First-principles data

crystal  space group  case  method  remark  static εr  lab value
Er3BeCrS7  P6_3, hexagonal  -  r²SCAN and PBEsol+U  -  17  -
SrCa2F6  P-31m, trigonal  -  r²SCAN+D3(BJ)  -  9  -
InGa2Al3As6  P3m1  on the lattice of InGa2Al3P6  r²SCAN  doubtful  11  -
SiP2O7  P63/m  +1% biaxial strain in the (0001) plane  GGA-PBEsol  -  6  -
BiInO3  Pnma, orthorhombic  -  r²SCAN  -  62  BiInO3 (Pnma): static permittivity = 45 (film, impedance analyser)
Sr2Cu(AsO4)2  C2/m, monoclinic  -  r²SCAN and HSE06  -  8  -
CaCdO2  P3_121, trigonal  same cell size and shape as SrCdO2  GGA-PBEsol  -  13  -
Sr2YbMoO6  P2_1/c, monoclinic  -  PBEsol+U  -  27  -
Ba2BiI  R-3m  -  GGA-PBEsol  doubtful  15  -
Ba2La2O5  Pnma, orthorhombic  -  r²SCAN  -  22  -
MgZnSi2P4  I-4, tetragonal  -  GGA-PBEsol  doubtful  12  -
pseudowollastonite-type SrGeO3  C2/c  -  r²SCAN  -  8  SrGeO3 (perovskite, Pm-3m): static permittivity = 100 (approximate, powdered compact, capacitance at 100 kHz, decompressed high-pressure phase, far-IR reflectivity and capacitance)